DFT results

[r²SCAN+U] LuNiO3 (space group Imma): volume = 10.4 A^3/atom [measured: LuNiO3 (P21/c): volume = 10.31 Å³/atom (diffraction)]
[r2SCAN meta-GGA] SrCu2O2 (space group I41/amd): volume = 14.6 A^3/atom
[r2SCAN meta-GGA] NaLi3Rh2O6 (space group C2/m): volume = 9.5 A^3/atom
[r2SCAN meta-GGA] Cd6S2Se3Te (space group Cm), -0.8% biaxial strain in the (001) plane: volume = 28.5 A^3/atom
[r²SCAN+rVV10] PbUF7 (space group P-1): volume = 14.5 A^3/atom
[r2SCAN meta-GGA] YNiHf2N4 (space group Cmcm): volume = 11.8 A^3/atom
[r2SCAN meta-GGA] K5InO4 (space group P2/m): volume = 23.0 A^3/atom
[r2SCAN meta-GGA] IrTa3O9 (space group P6322): volume = 12.7 A^3/atom